Calculated properties

zinc-blende InAs (space group F-43m) by rVV10 → elastic stiffness coefficient c33 67.6 GPa, elastic stiffness coefficient c44 31.4 GPa, elastic stiffness coefficient c66 31.4 GPa [measured: C44 39.59 GPa (zinc blende, 300 K)]
C2/m TaSb2(001) on R-3 CaPtF6(01-12) by r²SCAN+rVV10 with HSE06 band edges (remark: this method failed a lab check: a barrier's change between two metals on one substrate) → Schottky barrier Φn 0.795 eV, Schottky barrier Φp 3.85 eV
CoGe2 (110)/ZnSiAs2 (101) by r²SCAN+rVV10 with HSE06 band edges (remark: this method failed a lab check: a barrier's change between two metals on one substrate) → Schottky barrier Φn 1.13 eV, Schottky barrier Φp 0.56 eV
SnTiSb (space group Fddd, orthorhombic) by r²SCAN+DMFT at 600 K with a fixed double counting, paramagnetic → band gap of the paramagnetic state from DMFT 0.0 eV, DMFT mass enhancement 1.14, equal-time local moment from DMFT 1.6 Bohr magnetons, long-lived local magnetic moment (DMFT) 0.15 Bohr magnetons
WLuO4 (space group P2/c, monoclinic), absolute temperature 600 K by r²SCAN+U → 50% quantile of the κL-weighted phonon frequency distribution 61 cm-1, 90% quantile of the κL-weighted phonon frequency distribution 345 cm-1
Mn3CoMgO8 (space group P6_3mc, hexagonal) by DFT-HSE06 (remark: not the ground state) → calculated bandgap energy 2.6 eV
HfO2 with an AlV overlayer by DFT-r2SCAN (remark: a learned potential made the glass) → vacuum work function of the electrode cleaved from the insulator 4.094 eV, work of separation with slabs frozen at the interface geometry 2.010 J m⁻²
bayerite (aluminum hydroxide) by r²SCAN+rVV10 → modulus of rigidity 27.0 GPa, E 71.0 GPa, ν 0.31, crystallographic density Dx 2.59 g/cm3, bulk modulus B 59.7 GPa, A^U 11 [measured: Al(OH)3 (gibbsite, P21/c): density 2.4 g/cm³ (average for mineral); Al(OH)3 (phase not stated): bulk modulus 49 GPa]
Ba2NpSe4 (space group Pbam) by r²SCAN+rVV10 → dNN(Np–Se) 2.76 Å, dNN(Ba–Se) 3.21 Å
Fe2Mn3Ni (space group C2/m) by PET-OMat-S (machine-learned potential) (remark: not the ground state) → cell volume per atom 11 A^3/atom
SnCu3 (space group I4/mmm, tetragonal) by DFT-PBEsol → intrinsic resistivity at 300 K 6 μΩ·cm [measured: SnCu3 (Cmcm): resistivity 8.93 μΩ cm (polycrystal, 295 K, van der Pauw)]
Co3Mn4 (space group R-3, rhombohedral), (10-10) slab by DFT-r2SCAN → surface energy σ 2.4 J m⁻²
SnCaBa2Te4 (space group P2/m, monoclinic), electron carriers by HSE06 + SOC → thermopower at 300 K for a doping level of 1e+18 cm⁻³ -490 μV K⁻¹, thermopower at 300 K for a doping level of 1e+19 cm⁻³ -295 μV K⁻¹, thermopower at 300 K for a doping level of 1e+20 cm⁻³ -123 μV K⁻¹, thermopower at 300 K for a doping level of 1e+21 cm⁻³ -37 μV K⁻¹
PbSn4Si3 (space group R3m, rhombohedral) by HISS → calculated bandgap energy 0.0 eV
silver tetracyanoborate (space group P-43m, cubic), biaxially strained by -0.8% in the (001) plane by DFT-HSE06 → crystallographic density Dx 1.917 g/cm3, average nearest-neighbor distance 1.306 Å, shortest N–X distance (X in the first shell) 1.151 Å, longest N bond length in the first coordination shell 1.151 Å, strain perpendicular to the (001) plane 1.375 % [measured: unstrained AgBC4N4 (cubic, P-43m): density 1.964 g/cm³ (X-ray density)]
Co4MoMn3 (space group I4/mmm, tetragonal) by MACE-MPA-0 (machine-learned potential) → Debye temperature from elastic constants 437.5 K